Calculated properties

With r²SCAN, we obtain for RhAg2Zn5 in I4/mmm an ε_2 at 3 eV excluding the intraband (Drude) term of 12 and an ε_2 at 5 eV excluding the intraband (Drude) term of 7.1.

With HSE06, we obtain for KMnICl2 in P21/m a theoretical bandgap energy of 5.1 eV.

Calculations on CoNi4Be8 in I4/mmm with r²SCAN yield a bulk modulus B_0 of 179 GPa.

With r²SCAN, we obtain for SmRu2Ge2 in I4/mmm a Re(ε) at 633 nm of 4.6 and a dielectric loss factor ε″ at 633 nm wavelength of 17.

With r²SCAN, we obtain for Y4RuZn3 in Pmmm a worst-axis ρ_0λ of 21.2 ×10⁻¹⁶ Ω m².

Calculations on AuPd2CoSn2 in P3m1 with AM05 yield an electronic density of states near the Fermi level (within about 0.2 eV) of 0.596 states/eV per atom.

Calculations on AgSiF6 in P-1 with r2SCAN shifted to the HSE06 gap yield a refractive index extrapolated to infinite wavelength of 1.57, an ε_∞ of 2.47, a refractive index at 589 nm of 1.61, a birefringence in the long-wavelength limit of 0.211, a birefringence value (Δn) at λ = 589 nm of 0.261 and an Abbe number V_d of 17.

With revTPSS, we obtain for cubic spinel CdCr2O4 a μ_spin(Cr) of 2.38 Bohr magnetons.

Calculations on N on O's site in K2AgSb3O9 in Pn-3 (site 24h at 0.04 0.09 0.75, in the growth that favours it most) with r2SCAN with HSE06 band edges yield a formation energy for E_F in the middle of the band gap of 4.18 eV.

Calculations on rock salt ZrC in Fm-3m with rSCAN yield an electronic density of states near the Fermi level (within about 0.2 eV) of 0.134 states/eV per atom.

With HSE06, we obtain for YMn4Se8 in R-3m a theoretical single-spin-channel band gap of 2.10 eV.

With HISS+SOC, we obtain for K2GaAlO4 in P2/m a theoretical bandgap energy of 6.7 eV.

With r²SCAN, we obtain for CaRu4B4 in P42/n an ε_2 at 0.5 eV excluding the intraband (Drude) term of 37, an ε_2 at 0.75 eV excluding the intraband (Drude) term of 30, an ε_2 at 1 eV excluding the intraband (Drude) term of 28, an ε_2 at 1.25 eV excluding the intraband (Drude) term of 26, an ε_2 at 1.5 eV excluding the intraband (Drude) term of 22 and an ε_2 at 2 eV excluding the intraband (Drude) term of 17.

Calculations on a film of Sb (0001) on TaN (11−20) (ε-TaN structure) with r2SCAN+rVV10 yield an interface separation energy of 0.42 J/m^2, a work of adhesion (limited to the metal's work of cohesion) of 0.42 J/m^2, a wetting angle of 66 deg and an interlayer distance at the interface of 2.90 angstrom.

With r²SCAN, we obtain for beta-HgB4O7 an electron effective mass along [010] of 0.69 m0, an electron effective mass along a of 0.76 m0 and an electron effective mass m_e* along the c direction of 0.85 m0.

With r²SCAN, we obtain for MnPdGa in P63/mmc a bulk modulus B_0 of 130 GPa.

With r2SCAN+U, we obtain for SrMg30NiO32 in P4/mmm an average QTAIM charge of Sr of 1.46 e, an average QTAIM charge of Mg of 1.74 e, an average QTAIM charge of Ni of 1.25 e and an average QTAIM charge of O of -1.72 e.

With r²SCAN, we obtain for ScHfAl in P63/mmc a plasma frequency of 2.51 eV, a Fermi velocity v_F (rms) of 2.31 ×10⁵ m/s, a ρλ of 19.5 ×10⁻¹⁶ Ω m², a min. plasma freq. of 2.30 eV, a highest plasma frequency ω_p in any direction of 2.88 eV and an electrical resistivity times electron mean free path (ρ·λ) for transport along the best axis of 15.3 ×10⁻¹⁶ Ω m².

Calculations on CdZn3SiO6 in R3m with PBEsol yield a theoretical bandgap energy of 0.3 eV.

With HSEsol, we obtain for Sc2OS2 in P4/nmm (+1.2% biaxial strain in the (001) plane) a theoretical minimum direct band gap of 0.757 eV.

With a hybrid's calculation of manganese's light (HSE06 ΔSCF on r2SCAN+U's structure, scaled to measurement), we obtain for ordered Mg0.75Cd0.25S in P-43m an emission energy E_em of Mn²⁺ of 2.201 eV.

With r²SCAN, we obtain for Ba2Sr2Zn3Si5 in P-6m2 an enthalpy of formation of -0.5 eV/atom.

Calculations on a (10-1) slab of Sr2SnSbAs in P21/m (outermost layer Sn, subsurface Sb) with r2SCAN+rVV10 yield an E_surf of 0.5 J/m^2.

Calculations on C34H32N2S2 in P-1 with r2SCAN+rVV10 yield a mean atomic volume of 9 A^3/atom.